double perovskite Sr2NiTeO6 (space group C2/m) / GW (G₀W₀@r2SCAN) / calculated E_g (direct) 3.61 eV / calculated band gap with SOC 3.58 eV / Z(VBM) 0.70 / quasiparticle renormalization factor Z at the CBM 0.81; vs expt.: band gap 3.97 eV (powder, diffuse reflectance), band gap 3.71 eV (powder, 298 K, diffuse reflectance)
Ag2InAlO4 (space group No. 164) / HSE06 / calculated E_g (direct) 3.06 eV / calculated band gap with SOC 2.07 eV / ρ 6.80 g/cm3 / decomposition energy (negative if stable) 97 meV/atom
Cu2Ga2TeS3 (space group No. 5) / HSE06 / calculated E_g (direct) 1.81 eV / ρ 4.87 g/cm3 / decomposition energy (negative if stable) 40 meV/atom
CdInGaSnP4 (space group No. 82) / HSE06 / calculated E_g (direct) 1.52 eV / calculated band gap with SOC 1.49 eV / ρ 4.64 g/cm3 / decomposition energy (negative if stable) 12 meV/atom
double perovskite Ca2InNbO6 / PBE0 / calculated E_g (direct) 6.13 eV
Ca2SI2 (space group No. 166) / HSE06 / calculated E_g (direct) 4.37 eV / calculated band gap with SOC 3.36 eV / calculated lowest direct bandgap including spin-orbit interaction 4.13 eV
Rb2BaThSe4 (space group P2/m) / HSE06 / calculated E_g (direct) 2.71 eV / calculated band gap with SOC 2.63 eV / calculated lowest direct bandgap including spin-orbit interaction 2.63 eV
BaMn2P2 (space group No. 139) / RPBE / calculated E_g (direct) 0.20 eV
CsYBe2F8 (space group No. 155) / r2SCAN / calculated E_g (direct) 7.55 eV
FrBa2Nb3O10 (space group P4/mmm) / HSE06 / calculated E_g (direct) 3.18 eV / calculated band gap with SOC 2.75 eV / calculated lowest direct bandgap including spin-orbit interaction 3.12 eV
La3AgSiS7 (space group No. 173) / HSE06 / calculated E_g (direct) 2.93 eV / calculated band gap with SOC 2.77 eV
CsZn4Sb3O12 (space group No. 146) / HSE06 / calculated E_g (direct) 3.74 eV / calculated band gap with SOC 3.51 eV / calculated lowest direct bandgap including spin-orbit interaction 3.70 eV